Computed values

galena (PbS) [Fm-3m] | r2SCAN+rVV10 | volume: 26.2 Å³/atom; vs expt.: volume 26.15 Å³/atom (diffraction)
Au4Y3Si2 [C2/m] | DFT (r2SCAN) | volume: 20.9 Å³/atom
InAu2Sc [Cmcm] | DFT (r2SCAN) | volume: 20.0 Å³/atom; vs expt.: InAu2Sc (Fm-3m): volume 18.73 Å³/atom (diffraction)
Zn4PtPd3 [Pmmm] | DFT (r2SCAN) | volume: 14.0 Å³/atom
CuSb3 [R-3m] | r2SCAN+rVV10 | volume: 23.7 Å³/atom
RbYI4 [C2/c] | r2SCAN+rVV10 | volume: 55.2 Å³/atom
CuCo9WTi [R3m], +1.5% [1-100] uniaxial strain | PET-OMat-S (machine-learned potential) | volume: 11.6 Å³/atom
Y3Zn9Ga2 [Immm] | DFT (r2SCAN) | volume: 17.7 Å³/atom
FeTbSi2 [P21/m] | DFT (r2SCAN) | volume: 16.3 Å³/atom
KNbO3 [Amm2], +2.4% biaxial strain in the (001) plane | revTPSS | volume: 13.6 Å³/atom; vs expt.: unstrained KNbO3 (Amm2): volume 12.94 Å³/atom (diffraction)
PtNi2CuCo4 [P4mm] | DFT (r2SCAN) | volume: 11.6 Å³/atom
TiMoC [P31m] | WC | volume: 12.3 Å³/atom
Cs2MnTiSe4 [Fddd] | r2SCAN+rVV10 | volume: 33.9 Å³/atom
NiPd3Sb8 [R-3] | DFT (r2SCAN) | volume: 22.5 Å³/atom
Ca2MgNBi [P4/mmm] | DFT-PBEsol | volume: 20.8 Å³/atom
GeIrO4 [P2/m] | DFT (r2SCAN) | volume: 11.9 Å³/atom
Li3CmI6 [C2] | r2SCAN+rVV10 | volume: 33.4 Å³/atom
CdHg3Zn4Se8 [P3m1], +0.8% biaxial strain in the (10-10) plane | Hartree-Fock | volume: 28.5 Å³/atom
ordered AlP0.5Sb0.5 [Pmc21] | DFT (r2SCAN) | volume: 24.6 Å³/atom
Au3LaSi [I4mm] | DFT (r2SCAN) | volume: 21.0 Å³/atom
PbTlLiO4 [Imma] | DFT (r2SCAN) | volume: 14.3 Å³/atom
CeMn2I8 [C2/m] | r2SCAN+U+rVV10 | volume: 45.3 Å³/atom
Pt4PdLa [F-43m] | DFT (r2SCAN) | volume: 18.2 Å³/atom
Zn2Ba2P3 [C2/m] | r2SCAN+rVV10 | volume: 24.2 Å³/atom
V2NaK3O7 [C2/m] | DFT (r2SCAN) | volume: 16.0 Å³/atom
Ga3NiY [I-4m2] | DFT (r2SCAN) | volume: 17.1 Å³/atom
VOCl [Pmmn] | PBE0 | volume: 18.5 Å³/atom; vs expt.: volume 16.44 Å³/atom (diffraction)
MgNaTeI [P3m1] | r2SCAN+rVV10 | volume: 33.1 Å³/atom
CsCoZr3SiS3 [R-3m] | DFT (r2SCAN) | volume: 20.5 Å³/atom
C12H12IN3O [P-1] | r2SCAN+rVV10 | volume: 10.1 Å³/atom
Ba4CuRe2O12 [C2/m] | r2SCAN+U | volume: 13.8 Å³/atom
Nb3ZrSi2 [Fmm2], biaxially strained by -1% in the (010) plane | DFT (r2SCAN) | volume: 16.7 Å³/atom